Calculated properties

Compound  Symmetry  Case  Functional  Remark  Result  experiment
Sr2FeAsO6  Fm-3m, no. 225  600 K  r²SCAN+U  -  phonon thermal conductivity 3.3 W/m·K; lattice thermal conductivity without isotope scattering 3.3 W/m·K; phonon thermal conductivity for a grain size of 100 nm 3.1 W/m·K; thermal diffusivity due to phonons 0.96 mm²/s; C_V per unit volume 3.41 MJ/(m³ K); heat-capacity-weighted anharmonic phonon linewidth as a percentage of frequency 6.1  -
CaNiRhAs2  I-4m2  -  DFT-r2SCAN  -  interband contribution to ε_2 at 3 eV 8.9; interband contribution to ε_2 at 5 eV 5.9  -
ScPt2In7  I4/mmm, no. 139  -  DFT-r2SCAN  -  interband contribution to ε_2 at 3 eV 12; interband contribution to ε_2 at 5 eV 4.8  -
Ti3SBr7  P3m1, no. 156  -  r²SCAN+U+rVV10  -  energy above the ground-state hull 15 meV atom⁻¹; density ρ 4.16 g/cm³  -
CaPt2In3  Pn-3m  -  DFT-r2SCAN  -  plasma frequency 4.17 eV; v_F,rms 5.10 ×10⁵ m/s; resistivity–mean free path product (ρλ) 16.7 ×10⁻¹⁶ Ω m²  -
Mg2RhZn6  P-3m1  -  DFT-r2SCAN  -  principal component of the electric field gradient at the zinc site -4.60 ×10²¹ V/m²; quadrupole asymmetry parameter for zinc 0.62; magnitude of the Zn quadrupole coupling constant 13.6 MHz; frequency of the uppermost Zn NQR line 3.82 MHz  -
Pm-3m YZn(110) on C2/c Bi2Se3O10(110)  -  -  r²SCAN+rVV10  this method failed a lab check: work of separation  work of separation 2.58 J m-2  -
MnFe2Al2In  I4/mmm, no. 139  -  DFT (LDA)  doubtful: it includes the strain energy of another functional's geometry  formation energy per atom -0.09 eV atom⁻¹  -
Li2SrCaSb2  P-3m1  -  r²SCAN+rVV10  -  electron effective mass m* 0.41 m_e  -
InSe  Pnnm, no. 58  -  r²SCAN+rVV10  without LO-TO splitting  top zone-centre optical mode 234 1/cm  InSe (gamma (layered), R3m): highest zone-centre phonon = 227 cm⁻¹ (Raman)
Pd8Cu2Al  C2/m, no. 12  -  DFT-r2SCAN  -  L* (CIELAB colour) 83; CIELAB a* (+ red, − green) 1; CIELAB yellow-blue coordinate b* 4; chroma C* 4  -
K0.5Na0.5Ta0.75Nb0.25O3/LaAl0.75Sc0.25O3 on K0.5Na0.5Ta0.75Nb0.25O3(001)  -  -  a dielectric-dependent hybrid + spin-orbit coupling  -  VBO (K0.5Na0.5Ta0.75Nb0.25O3 − LaAl0.75Sc0.25O3) -0.121 eV; calculated energy gap of K0.5Na0.5Ta0.75Nb0.25O3 3.631 eV; calculated energy gap of LaAl0.75Sc0.25O3 6.044 eV  -